First-principles data

Q: What does r2SCAN+U give for Mo2CrLiO8 [P-1] (at 300 K)?
A: The κ_lat (a axis) is 1.9 W/(m·K), the lattice thermal conductivity along [010] is 1.9 W/(m·K) and the c-axis phonon thermal conductivity k_ph is 1.7 W/(m·K).

Q: What does r2SCAN give for mohite (dicopper tin trisulfide) (at 300 K)?
A: The phonon thermal conductivity is 5.9 W/(m·K), the lattice thermal conductivity without isotope scattering is 5.9 W/(m·K), the polycrystalline lattice thermal conductivity (100 nm grain size) is 2.8 W/(m·K), the lattice thermal diffusivity α_L is 3.1 mm²/s, the volumetric heat capacity at constant volume is 1.91 MJ/(m³ K) and the anharmonic phonon linewidth as a percentage of phonon frequency (weighted by heat capacity) is 2.6.
In the lab, it shows a thermal conductivity of 2.38 W/(m K) (polycrystal, 94% dense, 323 K, less the electrons' part, laser flash).

Q: What does r2SCAN+rVV10 give for FeBa2SbS5 [Pnma] (at 600 K)?
A: The κ_lat (a axis) is 0.83 W/(m·K), the lattice thermal conductivity along [010] is 0.89 W/(m·K) and the c-axis phonon thermal conductivity k_ph is 0.81 W/(m·K).

Task: estimate the r2SCAN+rVV10 result for calcioaravaipaite (AlPbCa2F9) (at 300 K).
Answer: κ_lat (a axis) 1.6 W/(m·K), lattice thermal conductivity along [010] 1.6 W/(m·K) and c-axis phonon thermal conductivity k_ph 1.1 W/(m·K)